Simulation summary

BeZn3S3Se in P3m1
functional: PET-OMAD-S (machine-learned potential)
formation enthalpy: -0.82 eV per atom

MgNa₂Se₄Zr in P2/m
functional: HSE06 hybrid DFT
calculated smallest direct gap: 1.47 eV
calculated E_gap with SO coupling: 1.32 eV
calculated SOC-corrected minimum direct gap: 1.32 eV

O₈P₂ScSr in C2/m
functional: r2SCAN shifted to the HSE06 gap
RI at 589 nm (along b): 1.70
refractive index at 589 nm at 24° to the c axis: 1.70
index of refraction at 30° to the a-axis for a wavelength of 589 nm: 2.53

Fe₁₃PbPr₆ in I4/mcm
functional: r2SCAN meta-GGA
average partial charge on praseodymium by Bader partitioning: 1.06 e
average partial charge on iron by Bader partitioning: -0.33 e
average partial charge on lead by Bader partitioning: -2.03 e

Pt₃RhTe₈ in C2/m
functional: r2SCAN+rVV10
single-crystal elastic constant C44: 55.0 GPa
single-crystal elastic constant C55: 31.4 GPa
single-crystal elastic constant C66: 31.1 GPa
single-crystal elastic constant C15: 0.1 GPa
single-crystal elastic constant C25: -16.9 GPa
single-crystal elastic constant C35: 16.5 GPa

NaCdBS3 in Cc, (001) surface
functional: r2SCAN+rVV10
surface energy γ: 0.39 J/m^2

alpha-molybdenum trioxide, -0.8% biaxial strain in the (100) plane
functional: rev-vdW-DF2
calculated minimum direct energy gap: 2.510 eV
measured: MoO3 (orthorhombic alpha-MoO3, Pnma): smallest direct gap = 3.2 eV (nanostructure, diffuse reflectance spectroscopy)

GaLaNiRhSb in P4/nmm
functional: r2SCAN meta-GGA
V/N: 19.7 Å^3/atom

Sn2As2Se5 in P-3m1
functional: HSE06 hybrid DFT
calculated smallest direct gap: 0.52 eV
calculated E_gap with SO coupling: 0.28 eV
calculated SOC-corrected minimum direct gap: 0.48 eV

Nb₅O₈Sr in P4/m, Ta on the Nb site (Ta(Nb)) (4-fold site), 1 in 10
functional: r2SCAN meta-GGA
density of states N(E) averaged over approximately EF ± 0.4 eV: 0.168 states/eV per atom

BiMg₃N in P6₃/mmc
functional: r2SCAN meta-GGA
K0: 70 GPa

BaAg2SiTe2Se2 in C2
functional: r2SCAN+rVV10
single-crystal elastic constant C46: -5.3 GPa

Au₄BiIn₃Sr₂ in P4̄m2
functional: r2SCAN meta-GGA
Vzz(Sr): 1.31 ×10²¹ V/m²
η of the EFG at Sr: 0.90
magnitude of the Sr quadrupole coupling constant: 9.69 MHz
highest ν_NQR(Sr): 1.50 MHz
Vzz(Bi): -26.0 ×10²¹ V/m²
η of the EFG at Bi: 0.00

FeCrO₃ in R3̄c, random solid solution
functional: r2SCAN+U
mixing enthalpy: 13.7 meV per atom
regular-solution coefficient of the mixing energy: 0.137 eV per shared site
net spin moment ms: 0.00 μB per atom
mass per unit volume: 5.21 g/cm3
excess volume relative to Vegard's law: 0.1 %

HfSiO4 in I41/amd, N on O's site next to Ti on Hf's site
functional: HSE06 hybrid DFT
μ_spin(q = -3): 2 Bohr magnetons

AgPS₄Zn in Pna2₁, S on the Zn site (S(Zn))
functional: r2SCAN with HSE06 band edges
double donor level (+/2+) above Ev: 0.07 eV
double donor level (+/2+) below Ec: 3.32 eV
donor level (0/+) above Ev: 0.37 eV
donor level (0/+) below Ec: 3.02 eV
double acceptor level (2-/-) above Ev: 2.10 eV
double acceptor level (2-/-) below Ec: 1.29 eV